First-principles data

## frankdicksonite (barium fluoride) (BaF2)
PBEsol results
average linear thermal expansion coefficient at 300 K: 18.00 ppm/°C
Grüneisen constant γ at 300 K: 1.684
isobaric heat capacity at 300 K: 71.64 J/(mol K)
absolute entropy at 298.15 K: 95.43 J/(mol K)
lab value: Grüneisen parameter = 1.57 (CaF2 structure, thermodynamic), heat capacity = 71.1 J/(mol K) (300.7 K), standard entropy = 96 J/(mol K) (cubic)

## scheelite-type hafnium silicate (HfSiO4)
PBEsol results
lowest q = 0 optical phonon frequency ν$_{opt}$ (minus sign if imaginary): 151.7 cm^-1
average linear thermal expansion coefficient at 300 K: 4.228 ppm/°C
Grüneisen constant γ at 300 K: 1.120
isobaric heat capacity at 300 K: 100.14 J/(mol K)
absolute entropy at 298.15 K: 84.24 J/(mol K)
lab value: HfSiO4 (I41/amd): linear thermal expansion coefficient = 3.6 10⁻⁶/K (298 to 1573 K, XRD)

## CaMg$_{2}$N$_{2}$ (calcium magnesium nitride) (P$\bar{3}$m1, #164)
PET-OMAD-S (machine-learned potential) results
lowest q = 0 optical phonon frequency ν$_{opt}$ (minus sign if imaginary): 184.7 cm^-1
average linear thermal expansion coefficient at 300 K: 11.28 ppm/°C
basal-plane linear expansion coefficient α$_{⊥}$ at 300 K: 6.718 ppm/°C
α$_{c}$ at 300 K: 20.39 ppm/°C
Grüneisen constant γ at 300 K: 1.449
isobaric heat capacity at 300 K: 99.90 J/(mol K)

## Ti$_{3}$NbH$_{8}$ (Pm$\bar{3}$m, #221)
PBEsol results
average linear thermal expansion coefficient at 300 K: 4.611 ppm/°C
Grüneisen constant γ at 300 K: 1.021
isobaric heat capacity at 300 K: 112.97 J/(mol K)
absolute entropy at 298.15 K: 116.94 J/(mol K)